Formula & Space group & System & Functional & Result & experiment \\
\hline
NiMoP$_{2}$ & P6$_{3}$/mmc & - & r2SCAN meta-GGA & lattice vibrational entropy at 50 K 3.6 J/(mol K); lattice vibrational entropy at 100 K 19.2 J/(mol K); lattice vibrational entropy at 200 K 58.4 J/(mol K); lattice vibrational entropy at 298 K 90.0 J/(mol K); lattice vibrational entropy at 600 K 154.4 J/(mol K); lattice vibrational entropy at 1000 K 204.0 J/(mol K) & - \\
NiAs-type ScTe & - & - & DFT (PBEsol) & absolute entropy at 298.15 K 74.50 J/(mol K) & - \\
Mg2FeNbO6 & R3 & - & r²SCAN+U & C$_{v}$(50 K) 13 J/(mol K); C$_{v}$(100 K) 59 J/(mol K); C$_{v}$(200 K) 143 J/(mol K); C$_{v}$(298 K) 187 J/(mol K); C$_{v}$(600 K) 230 J/(mol K); C$_{v}$(1000 K) 242 J/(mol K) & - \\
Mn2VO3(PO4) & Cm & - & r²SCAN+U & C$_{v}$(50 K) 31 J/(mol K); C$_{v}$(100 K) 86 J/(mol K); C$_{v}$(200 K) 155 J/(mol K); C$_{v}$(298 K) 195 J/(mol K); C$_{v}$(600 K) 244 J/(mol K); C$_{v}$(1000 K) 263 J/(mol K) & - \\
HfMoGe & Pnma & - & PBEsol+DMFT & Sommerfeld coefficient γ 3.696 mJ/(mol K²) & - \\
CuMg$_{4}$S$_{5}$ & Immm & - & PBEsol+DMFT & Sommerfeld coefficient γ 6.82 mJ/(mol K²) & - \\
KBiW2O8 & C2/c & - & r2SCAN meta-GGA & lattice vibrational entropy at 50 K 31 J/(mol K); lattice vibrational entropy at 100 K 91 J/(mol K); lattice vibrational entropy at 200 K 198 J/(mol K); lattice vibrational entropy at 298 K 282 J/(mol K); lattice vibrational entropy at 600 K 462 J/(mol K); lattice vibrational entropy at 1000 K 607 J/(mol K) & - \\
YScN$_{2}$ & P$\bar{3}$m1 & - & DFT (PBEsol) & minimum optical phonon frequency ω$_{min}$ at the Γ point (imaginary modes negative) 92.69 1/cm; mean linear thermal expansivity at room temperature 8.787 10⁻⁶/K; thermodynamic Grüneisen parameter γ$_{th}$ at room temperature 1.883; heat capacity at constant pressure (300 K) 81.64 J/(mol K); absolute entropy at 298.15 K 77.64 J/(mol K) & - \\
Ni3In & P63/mmc & at 16 GPa & PBEsol+DMFT & Sommerfeld coefficient γ 23.120 mJ/(mol K²) & Ni3In (P63/mmc): Sommerfeld coefficient = 51.6 mJ/(mol K²) (with the phonons' share taken from Ni₃Sn, at a low temperature, from the heat capacity, on a sintered polycrystal) \\
ordered Hf$_{0.3}$Zr$_{0.7}$ & Immm & - & r2SCAN meta-GGA & convex hull distance ΔE$_{hull}$ 90 meV per atom; E$_{coh}$ per atom 5.83 eV atom⁻¹; total density of states (TDOS) at E$_{F}$ 1.07 per eV per atom; bare linear specific-heat coefficient γ$_{b}$ 2.51 mJ/(mol K²); crystal density 8.48 g/cm3; DFT+SOC formation energy 0.062 eV atom⁻¹ & - \\
Co3RhPt4 & Pmma & - & r2SCAN meta-GGA & convex hull distance ΔE$_{hull}$ 26 meV per atom; E$_{coh}$ per atom 5.39 eV atom⁻¹; total density of states (TDOS) at E$_{F}$ 0.80 per eV per atom; bare linear specific-heat coefficient γ$_{b}$ 15.12 mJ/(mol K²); crystal density 15.98 g/cm3; DFT+SOC formation energy -0.093 eV atom⁻¹ & - \\
Cu2Ge2As3P & C2 & - & r2SCAN meta-GGA & convex hull distance ΔE$_{hull}$ 50 meV per atom; E$_{coh}$ per atom 3.48 eV atom⁻¹; total density of states (TDOS) at E$_{F}$ 0.50 per eV per atom; bare linear specific-heat coefficient γ$_{b}$ 9.44 mJ/(mol K²); crystal density 5.34 g/cm3 & - \\